| crystal | space group | system | functional | remark | theoretical VBM–CBM gap [eV] | expt. |
|---|---|---|---|---|---|---|
| ordered KTa<sub>0.5</sub>Nb<sub>0.5</sub>O<sub>3</sub> | R3m | superlattice with 1/1 periodicity | PBEsol | - | 2.07 | KTa0.5Nb0.5O3 (alloy): band gap = 3.6 eV |
| (101)-oriented Ti<sub>4</sub>NbGe<sub>3</sub> surface | I4/mcm | 11.3 Å slab | r2SCAN | - | 0.00 | - |
| Cs<sub>2</sub>KPb<sub>2</sub>Cl<sub>7</sub> | I4/mmm | - | r2SCAN+rVV10 | - | 2.83 | - |
| Ag<sub>5</sub>Al<sub>2</sub> | I4/mmm | 2.5 GPa | PBEsol | - | 0.00 | - |
| SnGeBi4Te8 | P2/m | - | HSE06 | - | 0.84 | - |
| MnSnBr<sub>6</sub> | R-3 | - | HISS | - | 2.87 | - |
| Pr<sub>3</sub>Ga<sub>3</sub>Ge<sub>2</sub>O<sub>10</sub>S<sub>3</sub> | P-62c | r2SCAN-optimized structure | CAM-B3LYP | 4f levels left out | 7.54 | - |
| RbNaBeCl<sub>4</sub> | P2<sub>1</sub>/m | - | HSE06 | - | 6.77 | - |
| Al5C3N | P63mc | - | HSE06 | - | 1.62 | Al5C3N (alloy, P63/mmc): band gap = 2.2 eV |
| Ac<sub>2</sub>MgVO<sub>6</sub> | R-3 | - | r2SCAN+U | - | 1.20 | - |
| HfZr2TiO8 | C222 | +3% biaxial strain in the (010) plane, other dimensions held | GW (G0W0@r2SCAN) | - | 4.58 | - |
| K<sub>3</sub>Ce<sub>3</sub>PuO<sub>8</sub> | R-3m | - | r2SCAN+U | - | 0.17 | - |
| ordered Si<sub>0.5</sub>Sn<sub>0.5</sub> | C2/c | - | HSE06 | - | 0.72 | - |
| Tl<sub>3</sub>Ca<sub>2</sub>HgF<sub>9</sub> | P-3m1 | - | HSE06 | - | 5.16 | - |
| alpha-TeO2 | P41212 | - | HSE06 | - | 4.16 | band gap = 3.69 eV (powder, 295 K, diffuse reflectance) |
| Sc<sub>3</sub>Al<sub>8</sub>Ge | Cmmm | nonmagnetic calculation | r2SCAN | - | 0.00 | - |